| formula | symmetry | system | theory | remark | result | experimental value |
|---|---|---|---|---|---|---|
| monoclinic Cs2 Mn1 Na1 O4 | P2₁/m, #11 | - | r2SCAN+U | - | effective density of valence states at 300 K 3.4e+20 per cm³; distance to the next valence band of its spin 0.00 eV; distance to the valence top of the other spin 1.20 eV | - |
| paralstonite barium calcium carbonate | - | Ca antisite on the Ba site, at the chemical potential limit most favorable to the defect | r2SCAN with HSE06 band edges | further charges may be stable | formation energy with Fermi level in mid gap 0.33 eV | - |
| YSc6Zr | P-6m2 | - | r²SCAN | - | states at the Fermi level 1.05 per eV per atom | - |
| rhombohedral Cu1 La1 Pd2 | R3̄m, #166 | - | r²SCAN | - | wavelength (dip in reflectance) 430 nm; reflectance (dip in reflectance) 45 % | - |
| Sc2TiO5 | Cmcm | temperature: 300 | HSE | - | lattice thermal conductivity in its best direction at 300 K by the Boltzmann equation in HSE06 9.74 W/(m K); mean lattice thermal conductivity with one isotope of each element at 300 K by the Boltzmann equation in HSE06 9.39 W/(m K); share of the heat-carrying phonons' scattering that is by four-phonon collisions at 300 K by the Boltzmann equation in HSE06 7.3 %; free path beyond which half of the heat is carried at 300 K by the Boltzmann equation in HSE06 40.4 nm; lattice thermal conductivity along a at 300 K by the Boltzmann equation in HSE06 9.71 W/(m K); lattice thermal conductivity along b at 300 K by the Boltzmann equation in HSE06 8.67 W/(m K) | - |
| monoclinic Cu2 In2 S1 Se3 | C2, #5 | at a temperature of 300 K | r²SCAN | - | median free path (heat carriers) 240 nm; median speed (heat carriers) 2.3 km/s; median lifetime (heat carriers) 98 ps | - |
| monoclinic Ga1 In2 N5 Sc2 | C2/m, #12 | - | PET-OMat-S (machine-learned potential) | - | shear modulus (Hill average) 103.1 GPa; Young's modulus (Hill average) 258.0 GPa; Poisson's ratio (Hill average) 0.252; longitudinal speed of sound in a polycrystal 6.943 km/s; transverse speed of sound in a polycrystal 4.000 km/s; elastic Debye temperature 580.2 K | - |
| Pd4Ag | R-3m | -2% uniaxial strain along [11-20] | PET-OMAD-S (machine-learned potential) | - | volume 14.8 Å³/atom | - |
| Ag2MoO4 | Fddd | - | DD-r2SCANH with spin-orbit coupling | - | calculated band gap 3.72 eV | Ag2MoO4 (Fd-3m): optical gap 3.38 eV (the highest of five samples, the lowest being 3.30 eV, at an unstated temperature, by diffuse reflectance, on a powder) |
| cubic boron arsenide | - | pair made of a missing B atom and Be at the B position | HSE | - | net spin moment (charge -1) 1 μB; net spin moment (charge -2) 0 μB; net spin moment (charge -3) 1 μB | - |
| monoclinic Na2 O3 Ti1 | C2/c, #15 | - | r²SCAN | - | elastic constant (C46) -14.9 GPa | - |
| orthorhombic Cu1 Mg1 O2 | Cmme, #67 | - | HSE | - | calculated least direct gap 3.07 eV | - |
| BaCu2GeSe4 | P3121 | Nd on Cu's site | r2SCAN+rVV10 with HSE06 band edges | further charges may be stable; 4f levels left out | transition level above valence band (+2/0) 0.87 eV; transition level below conduction band (+2/0) 0.80 eV; transition level above valence band (0/-2) 1.53 eV; transition level below conduction band (0/-2) 0.14 eV | - |
| hexagonal Ag1 Sn1 Yb1 | P6̄m2, #187 | - | r²SCAN | - | interband ε2 (3 eV) 9.6; interband ε2 (5 eV) 7.5 | - |
| rhombohedral Pd1 Se8 Ti4 | R3̄m, #166 | - | r²SCAN | metallic, and in good metals electrons carry most of the heat | bulk over shear modulus 4.13; longitudinal sound speed 3.48 km/s; transverse sound speed 1.49 km/s; mean sound speed 1.68 km/s; Debye temperature 178 K; minimum lattice thermal conductivity 0.46 W/(m K) | - |
| orthorhombic As2 La1 Ni1 | Cmcm, #63 | - | r²SCAN | - | interband ε2 (0.5 eV) 40; interband ε2 (0.75 eV) 27; interband ε2 (1 eV) 23; interband ε2 (1.25 eV) 19; interband ε2 (1.5 eV) 18; interband ε2 (2 eV) 18 | - |